When MgZnS2 in P-4m2 (under +1.5% of biaxial strain in the (001) plane) is calculated with LAK, the calculated largest energy gap near the Fermi level is 3.599 eV and the calculated gap between the highest occupied and lowest unoccupied levels is 3.599 eV.

We ran PBEsol on Al2SiS in I-42d, tetragonal and found that its calculated largest energy gap near the Fermi level is 1.026 eV and its calculated gap between the highest occupied and lowest unoccupied levels is 1.026 eV.

We ran HSE06 on titanium orthosilicate in F-43m, cubic and found that its calculated largest energy gap near the Fermi level is 5.861 eV and its calculated gap between the highest occupied and lowest unoccupied levels is 5.861 eV.

We ran PBE0-1/3 on Au substituting for Bi in MgBi2O6 in P42/mnm (1 in 8) and found that its calculated largest energy gap near the Fermi level is 3.156 eV and its calculated gap between the highest occupied and lowest unoccupied levels is 3.156 eV. As measured, MgBi2O6 (P42/mnm) has an optical gap of 1.8 eV (at an unstated temperature, on a degenerate n-type polycrystal).